| crystal | space group | case | lab value | functional | remark | result |
|---|---|---|---|---|---|---|
| tetragonal La2ScPt4Si3 | P-4m2, no. 115 | - | - | r²SCAN | - | plasma frequency 3.47 eV; rms Fermi velocity 3.33 ×10⁵ m/s; resistivity times mean free path 16.8 ×10⁻¹⁶ Ω m²; lowest plasma frequency 2.52 eV; highest plasma frequency 3.86 eV; resistivity times mean free path along best axis 13.7 ×10⁻¹⁶ Ω m² |
| tetragonal LiLa2AgO2S2 | P-4m2, no. 115 | - | - | r²SCAN | - | nearest neighbours (La–O) 2.37 Å; nearest neighbours (Ag–S) 2.57 Å; nearest neighbours (Li–S) 2.57 Å |
| rhombohedral FrCr(SeO4)2 | R-3, no. 148 | - | - | HSE | - | sizes of the largest moments within atomic spheres (Cr) 2.47 μB |
| La6In2O | Fm-3m | - | - | r²SCAN | - | density 6.62 g/cm³; energy above competing phases 93 meV/atom; cohesive energy 4.44 eV/atom; states at Fermi level 0.77 per eV per atom |
| monoclinic C8H20Br2N2 | P2_1/c, no. 14 | - | - | r2SCAN+rVV10 | - | energy above hull 132 meV/atom; cohesive energy 3.99 eV/atom; density 1.87 g/cm³ |
| Ra2TeH2 | I4/mmm | (101) surface, 8.5 Å film | - | HSE | - | distance between the film's outermost nuclei 6.878 Å; shortest distance between two atoms 2.575 Å |
| tetragonal Sr3YZn4(110) slab | P4/mmm, no. 123 | 13.2 Å thin film | - | HISS | - | computed band gap 0.00 eV |
| rhombohedral ordered GeSe0.5Te0.5 | R3m, no. 160 | uniaxial [1-100] strain of +3% | - | r2SCAN0 | - | computed band gap 1.07 eV |
| gallium nitride | - | pair made of aluminum incorporated on the gallium sublattice and carbon incorporated on the nitrogen sublattice (Al_{Ga}–C_{N}) | - | HSE | - | binding energy (positive if they attract) (Al_Ga(0) + C_N(0) → Al_Ga–C_N(0)) -0.21 eV; binding energy (positive if they attract) (Al_Ga(0) + C_N(-1) → Al_Ga–C_N(-1)) -0.25 eV |
| Sc5NbZn4 | P4/mmm | - | - | r²SCAN | - | field gradient Vzz (Nb) 1.32 ×10²¹ V/m²; field gradient's asymmetry (Nb) 0.00; quadrupole coupling size (Nb) 10.2 MHz; highest NQR line (Nb) 1.70 MHz |
| 1T-Li2NiO2 | - | - | - | r2SCAN+U | - | net moment 0.00 μB/atom |
| PbSnTe2 | R3m | (11-20) surface, 8.8 Å film | - | r²SCAN | - | surface ionization energy 4.75 eV |
| tetragonal Rb3Re2OBr10 | I4/mmm, no. 139 | - | - | r2SCAN+rVV10 | - | electron density of states mass 6.1 m_e; effective density of conduction states at 300 K 3.8e+20 per cm³; distance to the next conduction band of its spin 0.44 eV; hole mass 9.8 m_e; hole density of states mass 5.5 m_e; effective density of valence states at 300 K 3.2e+20 per cm³ |
| Ca3LaAsSe3 | I-43m | (310) surface | - | r2SCAN+rVV10 | - | surface energy 0.77 J/m2 |
| Mg8Pt2In | C2/m | - | - | r²SCAN | - | volume 19.8 Å³/atom |
| Sr2Ni3CuAs4 | P-4m2 | - | - | r²SCAN | - | electrons per atom (filled shells, Ni 3d) 8.9; band centre from the Fermi level (filled shells, Ni 3d) -1.87 eV; electrons per atom (filled shells, Cu 3d) 9.8; band centre from the Fermi level (filled shells, Cu 3d) -3.13 eV; electrons per atom (filled shells, As 4s) 1.7; band centre from the Fermi level (filled shells, As 4s) -11.38 eV |
| tetragonal MgCdGe2As4 | I-4, no. 82 | - | - | HSE06 + spin-orbit coupling | - | undoped Seebeck coefficient (600 K) -620 μV/K; undoped Seebeck coefficient (900 K) -410 μV/K |
| monoclinic RaEuAgS3 | C2/m, no. 12 | - | - | r2SCAN+rVV10 | - | states at Fermi level with spin-orbit coupling 0.68 per eV per atom |
| monoclinic tin(IV) sulfite | P2_1/c, no. 14 | tin self-interstitial (Sn_{i}), in the growth limit that most favours this defect | - | r2SCAN with HSE06 band edges | further charges may be stable | formation energy with Fermi level at valence band top (charge +1) 2.15 eV; formation energy with Fermi level at valence band top (charge 0) 3.71 eV |
| ZrNiGe half-Heusler | - | biaxial ε∥ = -1.5%, (001) plane | - | SG4 | - | lowest optical phonon at the zone centre (negative if imaginary) 214.4 cm⁻¹ |
| tetragonal Mg2GeSiP4 | I-4, no. 82 | - | - | MACE-MPA-0 (machine-learned potential) | - | lowest optical phonon at the zone centre (negative if imaginary) 121.8 cm⁻¹ |
| tetragonal Sr6MgAl | I4/mmm, no. 139 | - | - | r²SCAN | - | volume 44.6 Å³/atom |
| Na2Ge4O9 | Pca21 | - | - | HSE | - | energy of formation -1.74 eV/atom |
| hexagonal palladium(II) selenide | P6_3/mmc, no. 194 | - | - | r²SCAN | - | colour CIELAB (L*) 90; colour CIELAB (a*) -5; colour CIELAB (b*) 16; colour CIELAB (C*) 17 |
| monoclinic Ta8Mo4SbSe23 | Cm, no. 8 | - | - | r2SCAN+rVV10 | - | computed band gap 0.00 eV |
| L12-ordered Mn3Ir(111) slab | - | - | - | r²SCAN | - | work function 4.66 eV |
| rhombohedral Mg3In | R-3m, no. 166 | - | - | r²SCAN | - | interband ε2 (3 eV) 5.5; interband ε2 (5 eV) 1.0 |
| akimotoite (magnesium metasilicate) | R-3, no. 148 | under uniaxial strain of +1.5% in the [1-100] direction, other dimensions fixed | unstrained MgSiO3 (R-3): highest zone-centre phonon 802 cm⁻¹ (powder, 293 K, Raman spectroscopy) | r²SCAN | without LO-TO splitting | top optical phonon 789 cm-1 |
| monoclinic Be2Sn2AsP3 | C2, no. 5 | - | - | r²SCAN | - | electron mass (at 2° from c) 0.25 m_e; electron mass (along b) 0.25 m_e; electron mass (at 2° from the normal to the bc plane) 1.9 m_e |
| VAg2As2 | C2/m | - | - | r2SCAN+rVV10 | the magnetic order is undecided | net moment 0.01 μB/atom |
| tetragonal Rb2NaSbO4 | I-4, no. 82 | - | - | GGA-PBEsol | - | lowest optical phonon at the zone centre (negative if imaginary) 33.41 cm⁻¹; mean electronic relative permittivity 2.853; long-wavelength refractive index (mean over directions) 1.689; birefringence (extraordinary less ordinary index) -0.012 |
| monoclinic Na6AsPS8 | Pm, no. 6 | - | - | GGA-PBEsol | doubtful | mean electron mass 1.81 m_e |